## Mg4Se3S (space group Pm-3m)
r²SCAN results
energy of mixing from MgS and MgSe in the Fm-3m structure: 16.05 meV/atom

## Al3 Ir4 Mg1 (space group P4/mmm, No. 123)
r²SCAN results
formation energy: -0.9 eV per atom

## Tl2GeF6 (space group Fm-3m)
r²SCAN results
computed band gap: 5.3 eV

## N2 Sc1 Ti1 (space group I4$_{1}$/amd, No. 141)
r²SCAN results
density: 4.86 g/cm³
energy above competing phases: 26 meV/atom
cohesive energy: 6.61 eV/atom
states at Fermi level: 0.33 per eV per atom

## Ag1 Al1 (space group P2$_{1}$3, No. 198)
GGA-PBEsol results
density: 6.840 g/cm³
mean distance to the nearest neighbour: 2.644 Å
lattice constant a: 5.078 Å
mean distance from the Ag site to its 13 nearest neighbours: 2.910 Å

## F1 H1 V2 (space group P$\bar{4}$m2, No. 115)
MACE-MPA-0 (machine-learned potential) results
remark: doubtful: it relaxed to a cell whose proportions differ from the given one's by over 8%
shear modulus (Hill average): 33.24 GPa
Young's modulus (Hill average): 90.15 GPa
elastic constant C11: 127.1 GPa
elastic constant C12: 60.79 GPa
elastic constant C13: 108.2 GPa
elastic constant C33: 241.8 GPa

## rock-salt SrTe (space group Fm-3m), +2.4% biaxial strain in the (110) plane, other dimensions held
WC results
remark: doubtful
mean electron effective mass: 0.35 electron masses

## rock-salt ScN (space group Fm-3m), at 6 GPa
GGA-PBEsol results
density of states within about 0.2 eV of the Fermi level: 0.034 states/eV per atom
shear modulus (Hill average): 177.7 GPa
Young's modulus (Hill average): 427.0 GPa
elastic constant C11: 485.1 GPa
elastic constant C12: 115.0 GPa
elastic constant C44: 173.0 GPa

## Cd1 Pb1 S2 (space group P4/mmm, No. 123), external pressure of 1.5 GPa
GGA-PBE results
density of states within about 0.2 eV of the Fermi level: 0.137 states/eV per atom

## Ba4SnW2O12 (space group R-3m)
PBEsol, of the electrons alone, at long wavelengths results
refractive index: 2.192
birefringence: 0.093

## N2 Ta1 Ti1 (space group P$\bar{6}$m2, No. 187)
GGA-PBEsol results
remark: doubtful: it includes the strain energy of another functional's geometry
formation energy: -1.6 eV per atom

## I1 Nb1 O2 (space group Pnma, No. 62)
HSE results
computed band gap: 1.8 eV

## Co1 Cu1 Nb1 (space group Imma, No. 74)
r²SCAN results
net magnetic moment: 0.7 μB per atom

## Ba1 La2 O8 Th2 (space group R$\bar{3}$m, No. 166)
r²SCAN results
net magnetic moment: 0.0 μB per atom

## In1 Nb1 S2 (space group R3m, No. 160)
r²SCAN results
density: 5.35 g/cm³
energy above competing phases: 30 meV/atom
cohesive energy: 4.70 eV/atom
states at Fermi level: 0.42 per eV per atom

## C1 N2 Nb2 V1 (space group I4mm, No. 107)
PET-OMAD-S (machine-learned potential) results
lowest optical phonon at the zone centre (negative if imaginary): 121.5 cm⁻¹

## Al1 As2 In2 Sb1 (space group P3m1, No. 156)
HSEsol results
computed gap between filled and empty levels: 0.110 eV

## Te2 Tl1 (space group P$\bar{3}$m1, No. 164)
GGA-PBEsol results
net magnetic moment: 0.0 μB per atom

## Ag (space group Im$\bar{3}$m, No. 229)
GGA-PBEsol results
volume: 17 Å³ per atom
expt.: Ag (Fm-3m): volume 16.87 Å³/atom (diffraction)

## LiI (space group Fm-3m), +1.5% biaxial strain in the (001) plane
CHGNet 0.3.0+D3(BJ) (machine-learned potential) results
volume: 25 Å³ per atom
expt.: unstrained LiI (Fm-3m): volume 27.00 Å³/atom (diffraction)

## Al1 Ga1 N3 Sc1 (space group P3m1, No. 156), fixed ScInAlN$_{3}$ cell
PET-OMAD-S (machine-learned potential) results
elastic constant C11: 318.2 GPa
elastic constant C12: 85.60 GPa
elastic constant C13: 14.14 GPa
elastic constant C33: 363.7 GPa
elastic constant C44: -191.4 GPa

## Ag1 Te2 Y1 (space group R$\bar{3}$m, No. 166)
HSEsol results
computed least direct gap: 2.37 eV
density: 6.67 g/cm³
energy above competing phases: 72 meV/atom
expt.: Ag1 Te2 Y1 (trigonal, CuScS2 type, P3m1): density 6.6 g/cm³ (X-ray)

## Gd1 Ni2 P2 (space group I4/mmm, No. 139)
r²SCAN results
volume: 14 Å³ per atom

## Ga2 Na1 Pt4 (space group P4$_{2}$/mnm, No. 136)
r²SCAN results
volume: 17 Å³ per atom